{"compound": "hexagonal CaPd2Al3", "space_group": "P6/mmm", "method": "r²SCAN", "volume-normalised absorption cross-section of a small spherical particle in water over 400–700 nm [μm²/μm³]": 29, "volume-normalised absorption cross-section of a small spherical particle in water over 700–1350 nm [μm²/μm³]": 3.7}
{"compound": "orthorhombic Cs2HgPb", "space_group": "Cmcm", "method": "r²SCAN", "n(Pb 6p) per atom summed over filled states": 3.7, "mean energy of the filled lead 6p states measured from the valence band edge [eV]": -1.03}
{"compound": "tetragonal GdYSe2F2", "space_group": "P4mm", "method": "r²SCAN", "average Gd Bader charge [e]": 2.03, "average Y Bader charge [e]": 2.12, "average Se Bader charge [e]": -1.22, "average F Bader charge [e]": -0.85}
{"compound": "pyrite-type RhSe2", "space_group": "Pa-3", "experiment": "volume = 17.84 Å³/atom (diffraction)", "method": "r²SCAN", "volume per atom [Å^3/atom]": 18.4}